compound & symmetry & experiment & theory & effective isotropic shear modulus μ [GPa] & aggregate Young's modulus [GPa] & Poisson's ratio (polycrystalline average) & second-order elastic constant C$_{11}$ [GPa] & second-order elastic constant C$_{12}$ [GPa] & second-order elastic constant C$_{13}$ [GPa] \\
\hline
orthorhombic CeRhAs & No. 62 & - & DFT (PBE) & 31.1 & 84.7 & 0.363 & 103 & 59.2 & 78.1 \\
wulfenite (PbMoO4) & I41/a & shear modulus = 24.5 GPa (wulfenite, single crystal, 298 K, isotropic average), Young's modulus = 66 GPa, Poisson's ratio = 0.35, C11 = 109.2 GPa (single crystal), C12 = 63 GPa (wulfenite, single crystal, 298 K), C13 = 53 GPa (ultrasound velocities) & DFT (PBE) & 22.7 & 60.9 & 0.344 & 98.0 & 58.6 & 48.1 \\
orthorhombic Mg$_{10}$Si$_{3}$O$_{14}$(OH)$_{4}$ & No. 34 & Mg10Si3O14(OH)4 (superhydrous B, Pnnm): shear modulus = 96.99 GPa (Hill average of single-crystal elastic constants), Poisson's ratio = 0.24 (Hill average of single-crystal elastic constants) & revPBE+D3 & 95.5 & 235 & 0.229 & 270 & 67.3 & 88.5 \\
rock-salt ZrN & Fm-3m & shear modulus = 153 GPa (rock salt, average shear modulus), Young's modulus = 510 GPa (fcc), Poisson's ratio = 0.22 (sound velocity), C11 = 471 GPa (rock salt), C12 = 88 GPa (295 K, neutron scattering) & HSE06+D3 & 178 & 444 & 0.249 & 645 & 119 & 119 \\
chalcopyrite copper aluminum sulfide & - & - & vdW-DF-cx & 34.3 & 91.1 & 0.327 & 115 & 71.7 & 74.8 \\
orthorhombic indium vanadate & - & - & PBE+U & 40.3 & 103 & 0.280 & 190 & 61.8 & 65.1 \\